Calculated properties

DFT (r2SCAN) gives tetragonal RuUSb₂ (P4/nmm, #129) a magnitude of ms(U) with SOC of 2.11 Bohr magnetons. DFT (r2SCAN) gives rhombohedral AlV₂B₆ (R3m, #160) a density of 4.30 g cm⁻³, an E_compound − E_competing phases of 82 meV atom⁻¹, an energy of cohesion of 6.02 eV/atom and a total DOS at the Fermi energy of 0.47 per eV per atom. r²SCAN with HSE06 band edges gives the Sb_Sn defect in rhombohedral Sn₂Na₃ClF₆ (R3̄c, #167) a (+/0) charge transition level above the VBM of 3.00 eV, a donor ionization energy (+/0) of 1.23 eV, an acceptor ionization energy (0/-) of 3.30 eV and a (0/-) charge transition level below the CBM of 0.93 eV. PET-MAD-S 1.6 (machine-learned potential) gives cubic ordered Mg₀.₂₅Zn₀.₇₅Se (P4̄3m, #215) an enthalpy of formation of -1.01 eV/atom. DFT-PBEsol gives cubic Ru₃W (Pm3̄m, #221) an intrinsic resistivity at 300 K of 10.3 μΩ·cm. DFT (r2SCAN) predicts that cubic ordered Mg₀.₇₅Zn₀.₂₅S (P4̄3m, #215) has a volume of 21.9 Å3/atom. DFT (r2SCAN) gives AlTi3V2N3 (P4/mmm) a density of 5.11 g cm⁻³, an E_compound − E_competing phases of 42 meV atom⁻¹, an energy of cohesion of 5.95 eV/atom and a total DOS at the Fermi energy of 0.48 per eV per atom. DFT (r2SCAN) predicts that AgAuAl2O4 (P-6m2) has a valence-band separation Ev1 − Ev2 of 1.31 eV. r²SCAN+rVV10 predicts that a Se(101̄0)/Si(100) stack, lattice match 4 has a work of separation per unit area of 1.61 J/m², a shortest film–substrate distance of 2.22 Å and an interface dipole of 0.468 eV. DFT (r2SCAN) predicts that an orthorhombic Cr₄N(110) slab (Fdd2, #43) (9.4-Å-thick slab) has an average DOS within approximately ±0.2 eV of the Fermi level of 0.856 states/eV per atom. r²SCAN+U gives triclinic Ti₅Li₇O₁₂ (P1, #1) a valence-band effective DOS at 300 K of 1.3e+20 cm^-3 and a ΔE to next VB (same spin) of 0.33 eV. DFT (r2SCAN) gives rhombohedral AlZn₈Sc₃ (R3m, #160) a Fermi-level density of states of 0.53 per eV per atom. DFT (r2SCAN) gives a trigonal Ti₃AgSe₆(112̄0) slab (P3̄1m, #162) a work function φ of 5.39 eV. DFT (r2SCAN) gives CuAg8 (I4/mmm) an average QTAIM atomic volume of Cu of 12.5 Å³ and an average QTAIM atomic volume of Ag of 17.2 Å³. In the lab, Zn3V (Pm-3m) shows a volume of 14.24 Å³/atom (diffraction). SevenNet-0 (machine-learned potential) gives cubic Zn₃V (Pm3̄m, #221) a volume of 14.1 Å3/atom. DFT (r2SCAN) predicts that tetragonal CdCa₃O₄ (I4/mmm, #139) has a volume of 13.6 Å3/atom. optB88-vdW predicts that tetragonal CoHf₄P (P4/mcc, #124) has a volume of 17.9 Å3/atom. DFT (r2SCAN) predicts that tetragonal SnV₄Ta₃ (P4/mmm, #123) has an enthalpy of formation of -0.08 eV/atom. DFT (r2SCAN) predicts that monoclinic In₃Mo₄Ti₂C₃ (C2/c, #15) has a minimum Mo–C interatomic distance of 2.11 Å, a minimum Ti–C interatomic distance of 2.12 Å and a minimum Ti–In interatomic distance of 2.97 Å. DFT (r2SCAN) predicts that orthorhombic TcRbN₂ (Cmce, #64) has a magnetic moment per atom of 0.00 μ_B/atom. hybrid DFT (HSE06) gives KTaVO5 (C2/c) a computed direct gap Eg^dir of 2.38 eV and a computed fundamental gap including spin–orbit effects of 2.26 eV. DFT (r2SCAN) gives hexagonal InPd₅ (P6̄2m, #189) a palladium 4d occupation number per atom of 9.3, a barycentre of the filled part of the Pd 4d band referenced to the Fermi energy of -2.40 eV, an indium 5s occupation number per atom of 1.1, a barycentre of the filled part of the In 5s band referenced to the Fermi energy of -6.32 eV, an indium 5p occupation number per atom of 1.9 and a barycentre of the filled part of the In 5p band referenced to the Fermi energy of -3.59 eV. As measured, Si3N4 (amorphous) has an electron mass of 0.5 m_e (film, approximate value). DFT (r2SCAN) predicts that alpha-silicon nitride (P31c, #159) has an electron effective mass m* of 0.69 m0. DFT (r2SCAN) gives triclinic PdCuLi₂Cl₆ (P1, #1) an energy above the convex hull of 51 meV atom⁻¹, an energy of cohesion of 3.10 eV/atom and a density of 3.18 g cm⁻³.